Rb4AgCl6 in P4/mnc
functional: HSE06
calculated energy gap: 1.31 eV

Cd2ZnSe3 in Imm2, (010) surface, 18.9 Å film
functional: HSE12
calculated energy gap: 2.25 eV
experiment: bulk Cd2ZnSe3 (alloy, P63mc): band gap 1.99 eV (295 K, photoluminescence)

InGa2 in R-3m
functional: HSE12s
calculated energy gap: 0.00 eV

Ti₂V₄Al₃C₃ in #15
functional: r²SCAN
calculated energy gap: 0.00 eV

KGaSnS4 in I-4, +1.5% biaxial strain in the (001) plane, other dimensions held
functional: HSE06
calculated energy gap: 3.43 eV
experiment: unstrained KGaSnS4 (cubic, Pa-3): band gap 2.1 eV

Pb₆Y₂HfSn₂Te₁₃ in #2
functional: HSE06
calculated energy gap: 1.33 eV

In₇P₆Sb in #160, [1-100], [11-20] shear strain component = +4.5%
functional: HSE06
calculated energy gap: 0.00 eV

In₃BN₂P₂ in #6, using the Ga₃BN₂P₂ cell parameters
functional: N12
calculated energy gap: 0.00 eV